{"formula": "Lu-Ag compound LuAg4", "sg": "I4/m", "xc": "r2SCAN", "mass per unit volume [g/cm3]": 10.82, "signed distance to the hull of all other phases (positive above) [meV/atom]": -15, "cohesive energy of the solid [eV per atom]": 3.36, "Fermi-level density of states [per eV per atom]": 0.32}
{"formula": "LiScTe2 (lithium scandium telluride)", "sg": "P-3m1", "xc": "r2SCAN+rVV10", "magnetic moment [Bohr magnetons per atom]": 0.0}
{"formula": "Zn2P2Se6", "sg": "R-3", "xc": "HSE06", "calculated VBM–CBM gap [eV]": 2.2}
{"formula": "GaTeCl", "sg": "Pmn2_1", "xc": "an independent-particle absorption spectrum (r2SCAN+D4, shifted to HSE06's gap)", "remark": "by direct transitions alone, 0.34 eV above the indirect gap", "optical absorption edge taken at α = 1 μm⁻¹ [eV]": 3.40}
{"formula": "ZrOSe", "sg": "P4/nmm", "xc": "r2SCAN with independent particles and r2SCAN's gap, where absorption reaches 1 per μm", "optical absorption edge taken at α = 1 μm⁻¹ [eV]": 1.53}
{"formula": "Ir-Cu-Al compound IrCuAl2", "sg": "P4/mmm", "xc": "PBEsol", "formation energy from the elements [eV per atom]": -0.6}
{"formula": "TlCuMnS2 (thallium copper manganese sulfide)", "sg": "Cc", "xc": "r2SCAN", "largest altermagnetic splitting between spin-up and spin-down bands [eV]": 0.41, "average altermagnetic (AM) splitting of opposite-spin bands [eV]": 0.064}
{"formula": "zinc-blende InP", "sg": "F-43m", "xc": "r2SCAN", "mass per unit volume [g/cm3]": 4.70, "signed distance to the hull of all other phases (positive above) [meV/atom]": -281, "cohesive energy of the solid [eV per atom]": 3.27, "experiment": "density = 4.78 g/cm³ (single crystal, 298 K), cohesive energy = 3.48 eV per atom"}
{"formula": "Ta2O4TeI", "sg": "Pm", "xc": "r2SCAN", "magnetic moment [Bohr magnetons per atom]": 0.0}
{"formula": "Li2AlCrO4", "sg": "R-3m", "xc": "r2SCAN+U", "calculated VBM–CBM gap [eV]": 3.6}
{"formula": "SbAs3S6", "sg": "Pc", "case": "gap: HSE06, wavelength: 589, thickness: 500", "xc": "r2SCAN+rVV10 with independent particles and HSE06's gap, at long wavelengths", "static refractive index in the independent-particle approximation": 2.62, "long-wavelength birefringence in the independent-particle approximation": 0.258}
{"formula": "Na2CuO3 (sodium copper oxide)", "sg": "P-1", "case": "NM calculation", "xc": "r2SCAN", "mass per unit volume [g/cm3]": 3.71, "cohesive energy of the solid [eV per atom]": 3.57}
{"formula": "L12 Pt3Pb", "sg": "Pm-3m", "xc": "PET-OMAD-S (machine-learned potential)", "cell volume per atom [Å³ per atom]": 17, "experiment": "volume = 16.71 Å³/atom (diffraction)"}
{"formula": "CuFeSe2 (copper iron selenide)", "sg": "P-42m", "xc": "r2SCAN", "cell volume per atom [Å³ per atom]": 21, "experiment": "CuFeSe2 (P-42c): volume = 21.12 Å³/atom (diffraction)"}
{"formula": "LiLuH3 (lithium lutetium hydride)", "sg": "P6_3/mmc", "xc": "r2SCAN", "mass per unit volume [g/cm3]": 6.06, "signed distance to the hull of all other phases (positive above) [meV/atom]": 115, "cohesive energy of the solid [eV per atom]": 3.11, "Fermi-level density of states [per eV per atom]": 0.20}
{"formula": "HfPtSi (hafnium platinum silicide)", "sg": "P4/nmm", "xc": "r2SCAN", "formation energy from the elements [eV per atom]": -1.0}
{"formula": "GaAl2N3 (gallium aluminum nitride)", "sg": "P3m1", "xc": "PET-OMAD-S (machine-learned potential)", "mean phonon thermal conductivity κph at a temperature of 300 K [W m⁻¹ K⁻¹]": 129.6, "in-plane (⊥ c) lattice thermal conductivity at room temperature [W m⁻¹ K⁻¹]": 152.8, "c-axis lattice thermal conductivity at room temperature [W m⁻¹ K⁻¹]": 83.25, "directionally averaged lattice thermal conductivity at room temperature without isotope scattering [W m⁻¹ K⁻¹]": 136.5}
{"formula": "Cu3TeSe3Cl", "sg": "R3m", "xc": "r2SCAN+rVV10", "calculated VBM–CBM gap [eV]": 0.6}
{"formula": "HfRuTi2N4 (hafnium ruthenium titanium nitride)", "sg": "P4mm", "case": "lattice parameters set to HfZrTi2N4 values", "xc": "r2SCAN", "DOS within ~0.2 eV of EF [states/eV per atom]": 0.544}
{"formula": "Au3Mo4F32 (gold molybdenum fluoride)", "sg": "P-1", "xc": "r2SCAN+U", "remark": "the magnetic order is undecided", "magnetic moment [Bohr magnetons per atom]": 0.0}
{"formula": "ZnIn2Se4 (zinc indium selenide)", "sg": "I-4", "xc": "PBEsol", "cell volume per atom [Å³ per atom]": 27, "experiment": "volume = 26.60 Å³/atom (diffraction)"}
{"formula": "AgPdSn2", "sg": "P-3m1", "xc": "MACE-MPA-0 (machine-learned potential)", "minimum optical phonon frequency ω_min at the Γ point (imaginary modes negative) [cm^-1]": 69.25}
{"formula": "hollandite-type KV4O8", "case": "double counting: following, kelvin: 600", "xc": "PBEsol+DMFT at 600 K", "DMFT magnetic-ion character of the band-edge states (lesser of the two edge values, 0 if there is no gap or a broad band defines it) [%]": 0.0}
{"formula": "CdIn2Te2", "sg": "Cmc21", "xc": "r2SCAN+rVV10", "magnetic moment [Bohr magnetons per atom]": 0.0}